First-principles data

| formula | symmetry | case | functional | remark | result | lab value |
|---|---|---|---|---|---|---|
| Cu2Mo3Se4 | P-1 | - | r2SCAN meta-GGA | - | reflectivity at 450 nm 44 %; reflectivity at 550 nm 44 %; reflectivity at 633 nm 41 %; reflectivity at 650 nm 40 % | - |
| Ca2HoTaO6 | P21/c | - | r2SCAN meta-GGA | - | maximum phonon frequency 794 cm-1; centroid of the phonon DOS 320 cm-1; Debye temperature from the first moment of the phonon density of states 614 K; largest frequency gap in the phonon band structure 106 cm-1; zero-point energy 59.5 meV per atom; isochoric specific heat capacity (298 K) 0.383 kJ/(kg K) | - |
| cubic MgZn$_{3}$S$_{4}$ | P$\bar{4}$3m | - | evGW@r2SCAN | - | calculated E$_{g}$^dir 4.192 eV | Zn0.75Mg0.25S (alloy, P63mc): band gap = 3.95 eV (film, 300 K, optical transmission) |
| triclinic ScSb$_{3}$Se$_{6}$ | P1 | neutral selenium-site vacancy (site 2 of 6), supercell of 30 atoms | optB86b-vdW | - | calculated HOMO-LUMO gap 0.000 eV | - |
| triclinic Mn$_{5}$Cr(PO$_{4}$)$_{6}$ | P1 | - | r2SCAN+U | - | formation energy -2.3 eV per atom | - |
| tetragonal Sr$_{2}$FeO$_{3}$Cl | P4/nmm | 300 K | r2SCAN+U | - | frequency ω at which the normalized cumulative κ$_{L}$ of 100 nm grains reaches 50% 85 cm-1; frequency ω at which the normalized cumulative κ$_{L}$ of 100 nm grains reaches 90% 335 cm-1 | - |
| monoclinic CsAlF$_{4}$·2H$_{2}$O | C2/c | mobile electrons | HSE06 with spin–orbit coupling | - | (S²σ/τ)_max at T = 300 K 3.0 ×10¹⁰ W/(m K² s); (S²σ/τ)_max at T = 600 K 8.2 ×10¹⁰ W/(m K² s); (S²σ/τ)_max at T = 900 K 15 ×10¹⁰ W/(m K² s) | - |
| SrZnGe2 | Cmcm | - | r2SCAN meta-GGA | - | imaginary dielectric function ε$_{2}$ (interband only) at 0.5 eV 39; imaginary dielectric function ε$_{2}$ (interband only) at 0.75 eV 39; imaginary dielectric function ε$_{2}$ (interband only) at 1 eV 26; imaginary dielectric function ε$_{2}$ (interband only) at 1.25 eV 17; imaginary dielectric function ε$_{2}$ (interband only) at 1.5 eV 12; imaginary dielectric function ε$_{2}$ (interband only) at 2 eV 11 | - |
| Ag2TaNbO6 | P21212 | - | r2SCAN meta-GGA | - | Nb quadrupolar coupling magnitude 14.4 MHz; highest-frequency Nb NQR line 2.25 MHz | - |
| Rb$_{2}$PtS$_{2}$ (011) on a zinc oxide (10$\bar{1}$0) substrate | - | - | r2SCAN+rVV10 | - | interface separation energy 0.714 J/m2; shortest distance across the interface 2.44 angstrom; interface dipole Δ -2.17 eV | - |
| CaRuSi2 | P21/m | - | r2SCAN meta-GGA | - | Ca 3d PDOS at E$_{F}$ (states/eV/Ca atom) 0.31; Ru 4d PDOS at E$_{F}$ (states/eV/Ru atom) 0.57; Si 3p PDOS at E$_{F}$ (states/eV/Si atom) 0.22 | - |
| monoclinic Mn$_{2}$AsPO$_{7}$ | Cm | - | r2SCAN+U | - | maximum phonon frequency 1123 cm-1; highest zone-center longitudinal optical phonon frequency 1119 cm-1 | - |
| rhombohedral TiGeO$_{3}$ | R$\bar{3}$ | - | HSE06+D3 | - | calculated energy gap 1.9 eV | - |
| monoclinic Y$_{3}$BiO$_{3}$ | C2/m | - | r2SCAN with spin–orbit coupling | The undoped crystal's own electrons and holes change the coefficient by 10 μV/K or more up to 10¹⁹ per cm³ at 600 K and up to 10¹⁹ at 900 K, and the second set's often at heavier doping and lower temperature too. Those values hang on the gap, and on giving electrons and holes the same relaxation time. r2SCAN usually makes a gap too narrow. HSE06 gives these bands a gap of 0.70 eV | undoped Seebeck coefficient at 300 K in the density-of-states scattering model 811 μV/K; undoped Seebeck coefficient at 600 K in the density-of-states scattering model 447 μV/K; undoped Seebeck coefficient at 900 K in the density-of-states scattering model 329 μV/K | - |
| orthorhombic SnB$_{5}$O$_{7}$F$_{3}$ | Cmc2$_{1}$ | - | r2SCAN meta-GGA | - | Kurtz–Perry effective second-harmonic generation coefficient d$_{KP}$ 1.45 pm/V; largest second-harmonic generation d coefficient for all-parallel polarisations 2.47 pm/V; nonlinear optical Miller delta δ$_{M}$ 0.271 pm/V | - |
| CoW | Pm-3m | on the lattice of CoFe | PBEsol+DMFT | - | largest long-lived d-shell local moment in the paramagnetic state 0.328 Bohr magnetons; largest equal-time local magnetic moment of any d shell 1.442 Bohr magnetons; quasi-particle mass in units of the bare band mass 1.337 | - |
| orthorhombic HfV$_{4}$B$_{2}$ | Cmmm | - | r2SCAN meta-GGA | - | B quadrupolar coupling magnitude 0.533 MHz; highest-frequency B NQR line 0.266 MHz | - |
| monoclinic FrMoBr$_{6}$ | C2/c | - | r2SCAN+U+rVV10 | - | effective electron mass in the b direction 1.1 m_e; electron mass 19° off the a-axis 2.3 m_e; electron m* at 19° relative to the a–b plane normal 3.7 m_e | - |
| tetragonal Na$_{3}$WO$_{4}$Cl | P4/nmm | - | HSE06 hybrid DFT | - | mean atomic volume 17 Å3/atom | volume = 16.83 Å³/atom (293 K, diffraction) |
| rhombohedral Sc$_{2}$CoAlO$_{6}$ | R3 | - | AM05 | - | hole effective mass (harmonic mean over directions) 3.863 m_e | - |
| monoclinic PdO$_{2}$ | C2/m | - | r2SCAN+rVV10 | - | formation energy -0.5 eV per atom | - |
| monoclinic Sr$_{3}$Th$_{2}$ZrAs$_{6}$ | C2/m | - | r2SCAN+rVV10 | - | average Bader charge of Sr 1.42 e; average Bader charge of Th 2.01 e; average Bader charge of Zr 1.87 e; average Bader charge of As -1.69 e | - |
| orthorhombic CsNaPtP$_{2}$ | Cmcm | - | r2SCAN+rVV10 | - | Na quadrupolar coupling magnitude 2.26 MHz; highest-frequency Na NQR line 1.13 MHz; electric field gradient (EFG) V$_{zz}$ at phosphorus nuclei 4.29 ×10²¹ V/m²; EFG asymmetry parameter η at the P site 0.61 | - |
| hexagonal Bi$_{3}$(TeO$_{6}$)(BO$_{3}$) | P6$_{3}$ | gap: own | r2SCAN, with independent particles | - | max. principal optical refractive index extrapolated to zero photon energy 2.23; WDD single-effective-oscillator energy E$_{o}$ 6.7 eV | - |
| rhombohedral ZnTcF$_{6}$ | R$\bar{3}$ | - | r2SCAN meta-GGA | - | average volume of zinc atoms by Bader partitioning 8.4 Å³; average volume of technetium atoms by Bader partitioning 10.4 Å³; average volume of fluorine atoms by Bader partitioning 14.0 Å³ | - |
| hexagonal Mg$_{2}$Mn$_{2}$Al$_{4}$Mo$_{3}$O$_{16}$ | P6$_{3}$mc | (10$\bar{1}$0) face | r2SCAN meta-GGA | - | surface formation energy 1.6 J/m2 | - |
| rhombohedral Sc$_{3}$Fe$_{7}$Ga$_{2}$ | R$\bar{3}$m | - | r2SCAN meta-GGA | - | electric field gradient (EFG) V$_{zz}$ at gallium nuclei -9.01 ×10²¹ V/m²; EFG asymmetry parameter η at the Ga site 0.00; Ga quadrupolar coupling magnitude 37.3 MHz; highest-frequency Ga NQR line 18.6 MHz | - |
| Sr2Ca2SbAsO | I4mm | (110) surface, ending in half a plane of Ca over Sr2SbAsO | r2SCAN+rVV10 | - | surface formation energy 0.9 J/m2 | - |
| Fe$_{3}$CoNi | - | (11$\bar{2}$0) surface slab, roughly 7 Å in thickness, outermost Fe sites occupied by Ru | HSE06 hybrid DFT | - | calculated energy gap 0.0 eV | - |
| monoclinic Hf$_{2}$WCr$_{2}$Mo | C2/m | - | DFT (PBEsol) | - | mean atomic volume 16 Å3/atom | - |
| tetragonal ScIr$_{2}$Si$_{2}$ | I4/mmm | - | r2SCAN meta-GGA | - | electric field gradient (EFG) V$_{zz}$ at scandium nuclei -1.51 ×10²¹ V/m²; EFG asymmetry parameter η at the Sc site 0.00; Sc quadrupolar coupling magnitude 8.02 MHz; highest-frequency Sc NQR line 1.72 MHz; electric field gradient (EFG) V$_{zz}$ at silicon nuclei -0.76 ×10²¹ V/m²; EFG asymmetry parameter η at the Si site 0.00 | - |
| triclinic C$_{18}$H$_{22}$Al$_{2}$O$_{4}$Se$_{2}$ | P$\bar{1}$ | pressurized to 1 GPa | r2SCAN+rVV10 | - | calculated energy gap 3.8 eV | - |